First-principles data

Co2WTa3 (space group Fmm2, No. 42), (001) plane strained biaxially by +0.75% / PBEsol+DMFT / electronic heat capacity coefficient γ: 12.636 mJ/(mol K²)
CoTiP(010) surface (space group Pnma, No. 62), t_film = 3.5 Å / PBEsol+DMFT / electronic heat capacity coefficient γ: 9.465 mJ/(mol K²)
RhCoBaGe2(100) surface (space group I-4m2, No. 119), t_film = 6.1 Å / PBEsol+DMFT / electronic heat capacity coefficient γ: 6.615 mJ/(mol K²)
Al2Mo(001) surface (space group Cmcm, No. 63), t_film = 5.5 Å / PBEsol+DMFT / electronic heat capacity coefficient γ: 9.975 mJ/(mol K²)
CuYO3 (space group Pm-3m, No. 221) / PBEsol+DMFT / electronic heat capacity coefficient γ: 3.175 mJ/(mol K²)
V5Se2 (space group I4/mmm), +4.5% shear strain between [100] and [001] / PBEsol+DMFT / electronic heat capacity coefficient γ: 18.515 mJ/(mol K²)
Zn4MoHf (space group F-43m, No. 216) / PBEsol+DMFT / electronic heat capacity coefficient γ: 6.390 mJ/(mol K²)
La6Ni4N6Sb3P (space group Amm2) / PBEsol+DMFT / electronic heat capacity coefficient γ: 13.84 mJ/(mol K²)
NaMoCl6 (space group R-3) / PBEsol+DMFT / electronic heat capacity coefficient γ: 49.792 mJ/(mol K²)
V (space group Pm-3n), (001) surface, 4.1 Å film / PBEsol+DMFT / electronic heat capacity coefficient γ: 6.676 mJ/(mol K²)
CoIn (space group Pm-3m), on the lattice of RhIn / PBEsol+DMFT / electronic heat capacity coefficient γ: 12.474 mJ/(mol K²)
Fe3Ni (space group P63/mmc) / PBEsol+DMFT (remark: not the ground state) / electronic heat capacity coefficient γ: 105.08 mJ/(mol K²)
TiSn (space group I4/mmm) / PBEsol+DMFT / electronic heat capacity coefficient γ: 6.216 mJ/(mol K²)
RuO2 (space group P42/mnm, No. 136) / PBEsol+DMFT / electronic heat capacity coefficient γ: 13.647 mJ/(mol K²); vs observed: Sommerfeld coefficient 5.13 mJ/(mol K²) (from 1.1 to 10 K, from the heat capacity, on a single crystal)
CrMo2W2N5 (space group P3m1, No. 156), uniaxial [0001] strain of -0.75% / PBEsol+DMFT / electronic heat capacity coefficient γ: 33.03 mJ/(mol K²)
FeMn3B3C (space group Pm, No. 6) / PBEsol+DMFT / electronic heat capacity coefficient γ: 68.640 mJ/(mol K²)